DFT results

r2SCANh predicts that orthorhombic calcium zirconate has a net magnetic moment μ of 0.00 μB/atom.

PBEsol gives the Li_In defect in thortveitite-type indium disilicate (1/6 substitution) an energy of substitution of 3.84 eV.

r2SCAN predicts that LaOBr [P4/nmm] has an average volume per atom of 21.9 Å^3/atom. In the lab, it shows a volume of 21.31 Å³/atom (diffraction).

r2SCAN gives YRhSi [Pnma, No. 62] a Fermi-level density of states of 0.42 per eV per atom.

HSE06 gives Na2CaIrCl8 [P2/m, No. 10] a theoretical Eg^dir of 1.32 eV.

r2SCAN predicts that Ba2Pt5Ga4 [Fmmm, No. 69] has an absorption cross section per particle volume (C_abs/V) for a small sphere immersed in water, 400 to 700 nm of 26 μm²/μm³ and an absorption cross section per particle volume (C_abs/V) for a small sphere immersed in water, 700 to 1350 nm of 4.8 μm²/μm³.

r2SCAN+rVV10 predicts that the (100) surface of Ba4ZnGaN4 [I41/amd] has an E_vac − EF of 1.98 eV.

HSE06 gives Na2Cu2ZrS4 [C2/m, No. 12] a theoretical band-gap energy of 0.92 eV.

r2SCAN predicts that HoCoGe2 [Cmcm] has a mass per unit volume of 8.88 g/cm3.

r2SCAN+rVV10 gives SrAg2Te2 [C2/c, No. 15] a number of electrons in occupied 4d states per Ag atom of 9.9, an occupied Ag 4d band center relative to the valence band maximum of -4.12 eV, a number of electrons in occupied 5s states per Te atom of 1.8, an occupied Te 5s band center relative to the valence band maximum of -11.01 eV, a number of electrons in occupied 5p states per Te atom of 5.1 and an occupied Te 5p band center relative to the valence band maximum of -2.36 eV.

r2SCAN predicts that Ag8In2Sn [C2/m, No. 12] has a plasma energy of 6.86 eV, a root mean square (RMS) electron velocity on the Fermi surface of 11.3 ×10⁵ m/s, a bulk resistivity × electron mean free path of 12.3 ×10⁻¹⁶ Ω m², an ωp,min of 6.60 eV, a largest principal plasma frequency of 7.16 eV and a best-axis ρλ of 11.4 ×10⁻¹⁶ Ω m².

r2SCAN gives K(H3PO4)(H2PO4) [P21/c, No. 14] a Bader partial charge averaged over K sites of 0.91 e, a Bader partial charge averaged over H sites of 0.67 e, a Bader partial charge averaged over P sites of 3.88 e and a Bader partial charge averaged over O sites of -1.50 e.

r2SCAN+U predicts that BiCu2O4 [I41/a] has a maximum local magnetic moment of 0.63 μB.

r2SCAN gives LiEu2IrO6 [P21/c, No. 14] a CIELAB lightness L* of 55, a CIE a* of -8 and a C*ab of 9.

r2SCAN gives RbBe2F5 [C2, No. 5] (absolute temperature 300 K) a median heat-carrier speed in the most thermally conductive direction of 1.6 km s⁻¹.

r2SCAN+U predicts that double perovskite Sr2MnUO6 (absolute temperature 300 K) has a frequency at 50% cumulative lattice thermal conductivity of 52 cm⁻¹ and a frequency at 90% cumulative lattice thermal conductivity of 367 cm⁻¹.